Simulation summary

CaLaPt4In2 (space group P-6m2, hexagonal), (11-20)-oriented surface, 11.5 Å film
functional: DFT-PBEsol
density of states within about 0.2 eV of the Fermi energy: 0.405 states/eV per atom

Mg2LuTaO6 (space group R3, rhombohedral)
functional: DFT-r2SCAN
G_VRH: 89.18 GPa
polycrystalline Young's modulus (Hill): 226.1 GPa
elastic tensor component C11: 298.4 GPa
elastic tensor component C12: 121.0 GPa
elastic tensor component C13: 93.96 GPa

LiCe2O2S2 (space group C2/m, monoclinic)
functional: DFT-r2SCAN
cell volume per atom: 17.2 Å³ per atom

Hf2Zr2C3 (space group C2/m, monoclinic), (0 0 1)-oriented surface, terminated by Hf over C
functional: DFT-r2SCAN
electron work function: 3.40 eV

SrMn5Cl12 (space group C2/m, monoclinic)
functional: DFT-HSE06
highest Mn on-site moment magnitude within atom-centered spheres: 4.53 μB

Hf4InAl (space group Cmmm)
functional: PET-MAD-S 1.6 (machine-learned potential)
K_0: 108 GPa

lanthanum oxytelluride (La2O2Te) (space group I4/mmm, tetragonal)
functional: revPBE+D3
lattice constant a: 4.096 Å
c lattice constant: 12.939 Å
experiment: a = 4.119, c = 13.085 Å (powder X-ray diffraction)

Na2HgSnSe4 (space group I-4, tetragonal)
functional: r2SCAN+rVV10 shifted to the HSE06 gap
n_∞: 2.37
electronic dielectric constant: 5.63
index of refraction n for 589 nm light: 2.68
birefringence in the long-wavelength limit: 0.079
birefringence (λ = 589 nm): 0.010
energy at which direct absorption first reaches 1 per micrometre: 2.02 eV

ErPtAl (space group Pnma, orthorhombic)
functional: DFT-r2SCAN
electronic density of states at the Fermi level N(E_F): 0.41 per eV per atom

Sc3As2 (space group P4/m, tetragonal)
functional: DFT-r2SCAN
average QTAIM charge of Sc: 1.36 e
average QTAIM charge of As: -2.04 e

Zr4CrZn3 (space group P4/mmm)
functional: DFT-r2SCAN
remark: metallic, and in good metals electrons carry most of the heat
B/G: 2.25
longitudinal acoustic velocity: 4.97 km s⁻¹
transverse speed of sound: 2.62 km s⁻¹
average sound velocity: 2.93 km s⁻¹
Debye temp.: 331 K
κ_L,min: 0.82 W/m·K

Zr3SiO8 (space group I-42m), Nb on Zr's site, site 4d at 0 0.5 0.25
functional: r2SCAN with HSE06 band edges
zero-phonon line for hole capture in charge state 0: 3.89 eV
d_FC (hole capture, initial charge state 0): 0.88 eV
average phonon energy for hole capture in charge state 0: 84 meV
lower limit of the Huang-Rhys parameter for hole capture at q = 0: 10.4
classical barrier for nonradiative hole capture in charge state 0: 2.58 eV
peak photon energy emitted if hole capture by the 0 charge state is radiative: 3.01 eV

Sc35GeN32 (space group P3m1, trigonal)
functional: DFT-r2SCAN
remark: the magnetic order is undecided
max. atomic moment: 0.13 μB
μ_0M_s: 0.01 T
absolute value of the spin polarization at E_F: 7 %

Bi23Ge2AsO40 (space group P1)
functional: r2SCANh
theoretical band gap including spin-orbit coupling: 3.30 eV
crystallographic density D_x: 8.97 g/cm^3
ΔE vs. competing phases: 5 meV per atom

ZrTiBr4 (space group Cm, monoclinic)
functional: DFT-HSE06
theoretical minimum direct energy gap: 1.10 eV

Ra2Mn(OH)6 (space group P21/c, monoclinic)
functional: r2SCAN+U
ΔE_hull: 0.0 meV per atom
crystallographic density D_x: 5.83 g/cm^3
energy of formation including the spin-orbit interaction: -1.794 eV/atom

minrecordite CaZn(CO3)2
functional: DFT-r2SCAN
root-mean-square displacement of Ca along one axis at 298 K: 0.090 Å
root-mean-square displacement of Zn along one axis at 298 K: 0.087 Å
root-mean-square displacement of C along one axis at 298 K: 0.082 Å
root-mean-square displacement of O along one axis at 298 K: 0.101 Å

TiTa4Ir5 (space group P4/mmm, tetragonal)
functional: DFT-r2SCAN
N_3d(E_F) of Ti in states/(eV·Ti atom): 0.91
N_5d(E_F) of Ta in states/(eV·Ta atom): 0.84
N_5d(E_F) of Ir in states/(eV·Ir atom): 0.34

EuPt2InSi (space group P4/nmm, tetragonal)
functional: DFT-r2SCAN
Bader volume averaged over Eu sites: 18.6 Å^3
Bader volume averaged over Pt sites: 24.9 Å^3
Bader volume averaged over In sites: 19.6 Å^3
Bader volume averaged over Si sites: 11.6 Å^3

La3WO6Cl3 (space group P63/m), at 600 K
functional: DFT-r2SCAN
single-grain lattice thermal conductivity κ_l (a axis, 100 nm grain): 1.1 W/m·K
lattice thermal conductivity along the b axis within a single 100 nm grain: 1.1 W/m·K
intragranular κ_lat along the c axis (grain size 100 nm): 2.5 W/m·K

Pd5ZnAl2 (space group Pbam, orthorhombic), (0 1 0)-oriented surface
functional: r2SCAN+rVV10
surface energy: 1.98 J/m²

Sr2Bi2S5 (space group Pnma, orthorhombic), neutral vacancy on the S sublattice (V_S), S-rich
functional: DFT-r2SCAN
E_f: 1.95 eV

La2Au4GaSn3 (space group P-4m2, tetragonal)
functional: DFT-r2SCAN
N_5p(E_F) of Sn in states/(eV·Sn atom): 0.32

Hf2Ni4ZnGa (space group P-3m1, trigonal)
functional: DFT-r2SCAN
remark: metallic, and in good metals electrons carry most of the heat
B/G: 2.68
longitudinal acoustic velocity: 4.88 km s⁻¹
transverse speed of sound: 2.43 km s⁻¹
average sound velocity: 2.73 km s⁻¹
Debye temp.: 337 K
κ_L,min: 0.93 W/m·K

CoPd (space group Pmma, orthorhombic), -1.5% biaxial strain in the (001) plane
functional: SevenNet-l3i5 (machine-learned potential)
cell volume per atom: 13.3 Å³ per atom

KGeH (space group P21/m)
functional: r2SCAN+rVV10
conduction-band mass along the layers: 0.16 m0
electron DOS effective mass: 0.50 m0
conduction band effective density of states N_c at 300 K: 8.8e+18 per cm³
energy difference between the first and second conduction bands: 1.25 eV
m_h*: 0.89 m0
hole effective mass parallel to the layers: 2.8 m0

Y2Ni2Pt5Cu (space group P4/mbm, tetragonal)
functional: DFT-r2SCAN
Y-site V_zz: -3.30 ×10²¹ V/m²
yttrium electric field gradient (EFG) asymmetry parameter: 0.61
Ni-site V_zz: 0.49 ×10²¹ V/m²
Ni quadrupolar coupling magnitude: 1.94 MHz
highest ν_NQR(Ni): 1.06 MHz

Ti3TaCo4 (space group R-3m, rhombohedral)
functional: DFT-r2SCAN
d ln M/d ln V: 1.74
incompressibility K: 176 GPa

BeAlBO4 (space group Pnma, orthorhombic)
functional: DFT-r2SCAN
crystallographic density D_x: 3.58 g/cm^3
ΔE vs. competing phases: 110 meV per atom
E_coh: 6.42 eV/atom

ScIrFeGa (space group F-43m, cubic)
functional: MACE-MPA-0 (machine-learned potential)
G_VRH: 68.41 GPa
polycrystalline Young's modulus (Hill): 177.3 GPa
elastic tensor component C11: 211.4 GPa
elastic tensor component C12: 111.7 GPa
elastic tensor component C44: 84.61 GPa
isotropic Poisson ratio (VRH): 0.296

Y3AsP2 (space group P-3m1, trigonal)
functional: DFT-r2SCAN
first-neighbor distance r(Y–P): 2.85 Å
first-neighbor distance r(Y–As): 2.90 Å

PbS(111) grown on Bi2Te3(0001)
functional: r2SCAN+rVV10
work of separation W_sep: 0.31 J/m²
minimum interfacial distance: 3.50 Å